Tables give the first electron affinity of gadolinium as 0.21 eV.

The first electron affinity of radon is not positive, as its atom forms no stable anion.

The first electron affinity of the terbium atom is 0.13 eV.

The first electron affinity of cesium is 0.47 eV.

The first electron affinity of barium is 0.14 eV.

Aluminum's first electron affinity is 0.43 eV.

Chromium's first electron affinity is 0.68 eV.

For fluorine, the first electron affinity is 3.40 eV.

What is the first electron affinity of astatine? It is 2.42 eV.

In the gas phase, selenium has a first electron affinity of 2.02 eV as a free atom.